Calculated properties

With a learned potential, quasi-harmonic to first order, on a structure that the potential relaxed and DFT didn't, we obtain for the lithium nickel manganese oxide Li<sub>2</sub>NiMnO<sub>4</sub> (space group P2/m, no. 10) an average linear thermal expansion coefficient at 300 K (machine-learning potential) of 15.2 10⁻⁶/K, a linear thermal expansivity α averaged over 300–1000 K with a machine-learned force field of 17.8 10⁻⁶/K, an average Grüneisen parameter at 300 K from a machine-learning potential of 1.61 and a constant-volume temperature derivative of pressure at 300 K from a machine-learned force field of 5.87 MPa/K.

With PBE+D3(BJ), we obtain for MgZn2Se2Te (space group P3m1) (on the lattice of CdZn2Se2Te) an electron effective mass m* of 0.12 m_0.

Calculations on MnCoGa<sub>2</sub> intermetallic (space group I4/mmm, no. 139) with DFT (PBE) yield a mean atomic volume of 13 Å³ per atom. Measurements on MnCoGa2 (Fm-3m) find a volume of 12.47 Å³/atom (diffraction).

With HSE06 hybrid DFT, we obtain for NaBi(CO<sub>3</sub>)<sub>2</sub> (space group Pmc2<sub>1</sub>, no. 26) a magnetization M of 0.0 μB/atom.

With r2SCAN meta-GGA, we obtain for MnFeO<sub>2</sub>(OH)<sub>2</sub> (space group P2<sub>1</sub>, no. 4) a density of 4.42 g/cm³, an E<sub>compound</sub> − E<sub>competing</sub> phases of 9 meV per atom and an atomisation energy per atom of 4.56 eV atom⁻¹.

With DFT (PBEsol), we obtain for AlGaB<sub>2</sub>N<sub>4</sub> (space group Amm2, no. 38) (under uniaxial strain of +2% in the [001] direction, other dimensions fixed) a static dielectric constant κ of 11.

Calculations on the barium nickel cobalt oxide BaNiCoO<sub>4</sub> (space group R-3, no. 148) with r2SCAN+U yield a maximum local moment m<sub>max</sub> of 2.91 μB, a μ_0M_s of 0.00 T and an energy of the lowest non-ferromagnetic order relative to the ferromagnetic state of -240 meV per magnetic atom.

With DFT (PBE), we obtain for Yb<sub>2</sub>NiPb intermetallic (space group Amm2, no. 38) a density of 9.90 g/cm³, an E<sub>compound</sub> − E<sub>competing</sub> phases of 167 meV per atom, an atomisation energy per atom of 3.03 eV atom⁻¹ and a density of states at the Fermi energy of 1.22 per eV per atom.